Calculated properties

CaMg6NiO8 (P4/mmm), T/K = 600 by r²SCAN+U → phonon thermal conductivity 7.7 W/(m K), lattice contribution to thermal conductivity in the isotopically pure limit 7.7 W/(m K), lattice thermal conductivity κL for 100 nm grains 5.1 W/(m K), thermal diffusivity due to phonons 2.0 mm²/s, isochoric heat capacity Cv 3.89 MJ/(m³ K), anharmonic phonon linewidth as a percentage of phonon frequency (weighted by heat capacity) 4.1
Nb2Co7 (Fmmm) by DFT (r2SCAN) → worst-axis ρ0λ 15.1 ×10⁻¹⁶ Ω m², spin polarization of the current 31 %
ordered Mg0.5Zn0.5Se (P3m1), H interstitial defect (H_i), optimal growth conditions for forming the defect by r²SCAN+rVV10 with HSE06 band edges → formation energy (charge +1, Fermi level at VBM) 0.39 eV, formation energy (charge -1, Fermi level at VBM) 3.63 eV
PrTm3S6 (P21/m) by DFT (r2SCAN) (remark: 4f levels left out) → E_hull 0.0 meV atom⁻¹, ρ_calc 6.06 g cm⁻³
PaRuPt2 (P4/mmm) by DFT (r2SCAN) → CIELAB lightness 75, color coordinate a* -1, yellowness (b*) -3, C* value in CIELAB color space 3
amorphous Zn70In30 oxide by r²SCAN+rVV10 (remark: a learned potential made the glass) → ⟨Z*⟩ of In 3.17 e, ⟨Z*⟩ of O -2.11 e, ⟨Z*⟩ of Zn 2.10 e
Ca3Mg2Cu2P4 (P-3m1) by DFT (r2SCAN) (remark: without LO-TO splitting) → maximum zone-center phonon frequency (no LO-TO splitting) 365 1/cm
CaTaRh (P4/nmm) by DFT (r2SCAN) → 400–700 nm absorption cross section per volume of a sphere in water in the small-particle limit 16 μm²/μm³, 700–1350 nm absorption cross section per volume of a sphere in water in the small-particle limit 7.5 μm²/μm³
CdCl2-type CoCl2 (R-3m) by r²SCAN+U+rVV10 → computed electronic band gap 3.16 eV; vs lab value: optical gap 3.35 eV (single crystal, charge-transfer absorption edge)
CuFeO2 (Pc) by r²SCAN+U → B0 28 GPa; vs lab value: CuFeO2 (delafossite): bulk modulus 156 GPa (powder, 3rd-order Birch-Murnaghan fit to 10 GPa, high-pressure XRD)
MgInGaSe4 (I-4) by r²SCAN and r²SCAN+rVV10 (remark: signs depend on the cell's orientation) → ionic contribution to the Pockels coefficient r63 -0.53 pm/V, ionic contribution to the Pockels coefficient r41 -0.04 pm/V, ionic contribution to the Pockels coefficient r13 -0.02 pm/V, ionic contribution to the Pockels coefficient r51 -0.07 pm/V
Fe2Ga8AlIn (I4/m) by PET-OMat-S (machine-learned potential) → G_Hill 33.93 GPa, modulus of elasticity (Hill average) 88.77 GPa, highest Γ-point phonon frequency of the simulation cell 405.5 1/cm, Voigt-Reuss-Hill Poisson ratio ν_VRH 0.308, vL (polycrystal) 4.298 km s⁻¹, speed of sound (shear waves, polycrystal) 2.263 km s⁻¹
Ag2ZnSnTe4 (I-4) by r²SCAN and r²SCAN+rVV10 → optical permittivity ε_opt 11.2, ε0 − ε∞ 2.06, n 3.35, optical anisotropy Δn 0.072, reflectivity below the band gap 0.292, electronic polarisability 46.6 Å³ per formula unit
Y4Ti3GeO14 (R-3m), O vacancy (V_O), 18h site at (0.13, 0.87, 0.44) by r²SCAN with HSE06 band edges (remark: further charges may be stable) → trap level Et − Ev (+2/0) 3.53 eV, trap depth Ec − Et (+2/0) 0.96 eV
Ag3AsSe4 (P-43m) by DFT (r2SCAN) → volume per atom 26.2 A^3/atom
YSc3O6 (P21/m), F atom occupying an O lattice site (F_O), on the 2e position, fractional coordinates 0.12, 0.25, 0.96 by hybrid DFT (HSE06) → trap level Et − Ev (+1/0) 4.23 eV, trap depth Ec − Et (+1/0) 0.04 eV
Ba5Mn5O13 (P4/m) by DFT (PBEsol) → magnetic moment per atom 0.83 Bohr magnetons per atom
SrAsH (R3m) by DFT (r2SCAN) → a-axis length 4.763 Å, cell length c 10.25 Å
CrTeS (P3m1) by r²SCAN+rVV10 → chromium site moment 2.61 Bohr magnetons, tellurium site moment -0.16 Bohr magnetons, sulfur site moment -0.13 Bohr magnetons
Pd6CuTe (C2/m) by DFT (r2SCAN) → volume per atom 15.4 A^3/atom
Mn4SiO7 (P63), T/K = 600 by r²SCAN+U → 50% quantile of the κL-weighted phonon frequency distribution for a 100 nm grain size 81 1/cm, 90% quantile of the κL-weighted phonon frequency distribution for a 100 nm grain size 298 1/cm
CaSnP (P4/nmm) by r²SCAN+rVV10 → mean net atomic charge of Ca from Bader analysis 1.46 e, mean net atomic charge of Sn from Bader analysis 0.10 e, mean net atomic charge of P from Bader analysis -1.56 e
Cr5Co (Cmmm) by rMS-RPBEl (remark: doubtful) → DOS within ~0.2 eV of EF 0.574 states/eV per atom, spin polarisation near the Fermi level 60.24 %, largest atomic spin magnetic moment 1.679 Bohr magnetons
TCP (Ca3(PO4)2) (R-3m), Ca vacancy (V_Ca), 6c (0, 0, 0.2) by r²SCAN with HSE06 band edges (remark: further charges may be stable) → photoluminescence linewidth at room temperature for recombination of a conduction-band electron with the defect in charge state -1 0.88 eV